Calculated properties

Task: estimate the r2SCAN result for monoclinic Li1 O7 P2 Ti1 (P21).
Answer: largest on-site spin moment 0.767 μ_B

Q: What does HSEsol give for trigonal hafnium tin vanadium selenide (Hf2SnV2Se10) (P-3m1)?
A: The largest on-site spin moment is 1.432 μ_B.

Task: estimate the PBEsol+U+SOC result for Ni2SiO4 spinel (-1.5% [111] uniaxial strain).
Answer: largest on-site spin moment 1.781 μ_B and largest magnitude of the atomic orbital moment μL 0.195 μ_B
When unstrained Ni2SiO4 (Pnma) is measured, the ordered moment is 2.03 μB (for Ni, 2 K, neutron powder diffraction).

Q: What does rSCAN give for tetragonal Br2 Cl4 Mn1 Rb2 (I4/mmm) (with the lattice vectors of K2MnCl4Br2)?
A: The largest on-site spin moment is 3.114 μ_B.

Q: What does TASK give for Ruddlesden–Popper Ca3Mn2O7 (Cmc21) (remark: not the ground state)?
A: The largest on-site spin moment is 3.018 μ_B.

Q: What does HSE06 give for monoclinic manganese nickel sulfide (MnNiS4) (C2/m)?
A: The largest on-site spin moment is 3.280 μ_B.

Q: What does EV93 give for cubic perovskite TlMnCl3?
A: The largest on-site spin moment is 4.403 μ_B.
When TlMnCl3 (phase not stated) is measured, the ordered moment is 4.7 μB (for Mn, 4.2 K, neutron diffraction).

Task: estimate the revTPSS result for trigonal lead manganese chloride (PbMn2Cl6) (P-31m).
Answer: largest on-site spin moment 4.497 μ_B

Q: What does r2SCAN give for monoclinic lead manganese tungsten oxide (Pb2MnWO6) (C2/m) (UUD spin structure)?
A: The largest on-site spin moment is 4.461 μ_B and the energy relative to the ferromagnetically initialized state is -13.17 meV per Mn atom.

Task: estimate the r2SCAN result for monoclinic sodium manganese oxide (NaMnO2) (P2/c) (+1.5% [001] uniaxial strain).
Answer: largest on-site spin moment 3.622 μ_B
Measurements on unstrained NaMnO2 (C2/m) find an ordered moment of 2.92 μB (for Mn, neutron powder diffraction).

Q: What does r²SCAN+D3(BJ) give for MnCoO4 (P21)?
A: The largest on-site spin moment is 2.671 μ_B.

Q: What does LAK give for trigonal As1 Ca1 Mo1 O6 (P312)?
A: The largest on-site spin moment is 0.830 μ_B.